orthorhombic Na₄Ag₂Se₃ [Immm] | HSE06 | theoretical band gap Eg: 1.52 eV
1T-palladium ditelluride, uniaxially strained by -3% along [112̄0] | r2SCAN | theoretical band gap Eg: 0.00 eV; vs observed: unstrained PdTe2 (P-3m1): band gap = 0 eV (a metal, no gap)
monoclinic Co₂Ni₄Zn₃ [P2/m] | r2SCAN | theoretical band gap Eg: 0.00 eV
tetragonal cesium silver bismuth iodide [I4/m] | r2SCAN+rVV10 | theoretical band gap Eg: 1.34 eV
orthorhombic Ba₂CdO₃ [Immm] | r2SCAN | theoretical band gap Eg: 1.07 eV
Cs2CuP [Cmcm] | HSE06 | theoretical band gap Eg: 1.67 eV
beta-cristobalite silica [I4̄2d], +2% (001) biaxial strain | HSE06@PBE | theoretical band gap Eg: 7.51 eV; vs observed: unstrained SiO2 (α-quartz, P3121): band gap = 8.9 eV
tetragonal ordered Sr₀.₅Ca₀.₅S [P4/mmm] | HSE06 with spin-orbit coupling | theoretical band gap Eg: 3.37 eV
orthorhombic actinium nitride [Pnma] | HSE06 | theoretical band gap Eg: 0.81 eV
tetragonal ordered Sn₀.₅Si₀.₅O₂ [I4̄], at the lattice parameters of GeSiO₄ | PBEsol | theoretical band gap Eg: 3.17 eV
L12 ScAl3 [Pm-3m], +0.8% biaxial strain in the (111) plane | WC | theoretical band gap Eg: 0.00 eV
rhombohedral Ca₂Bi₂Se₂S₃ [R3̄m] | HSE06 | theoretical band gap Eg: 1.85 eV
triclinic Cs₆Tl₂Pb₇ [P1] | r2SCAN | theoretical band gap Eg: 0.73 eV
rhombohedral IrCu₃H₆ [R3̄c] | r2SCAN | theoretical band gap Eg: 0.21 eV
orthorhombic ordered Rb₀.₅Na₀.₅LiO [Pmn2₁], (100) surface, 5.2 Å thin film | HSE06@PBE | theoretical band gap Eg: 2.72 eV
orthorhombic magnesium orthovanadate [Cmce] | HSE06 | theoretical band gap Eg: 4.96 eV; vs observed: optical gap = 3.85 eV (fundamental absorption boundary, optical absorption)
cubic magnesium metavanadate [Fm3̄m] | MS2 | theoretical band gap Eg: 0.21 eV
rhombohedral Al₃S₂ [R32] | LDA | theoretical band gap Eg: 0.00 eV
zinc-blende AlAs [F-43m], -1.5% uniaxial strain along [110] | HSE06@PBE | theoretical band gap Eg: 1.97 eV; vs observed: unstrained AlAs (F-43m): band gap = 2.15 eV (300 K)
tetragonal tin(II) bromide [P4₃22] | HSE06 | theoretical band gap Eg: 1.73 eV; vs observed: SnBr2 (Pnma): band gap = 3.4 eV (powder, 300 K, diffuse reflectance)
Li2CdSe2 [P3m1] | r2SCAN | theoretical band gap Eg: 1.70 eV
rhombohedral Y₂CSe [R3̄m] | r2SCAN+rVV10 | theoretical band gap Eg: 0.00 eV
hexagonal BaSr₂Ag₃P₃ [P6₃22] | HSE06 | theoretical band gap Eg: 0.92 eV
rhombohedral Hf₂SnB₂ [R3̄m] | r2SCAN | theoretical band gap Eg: 0.00 eV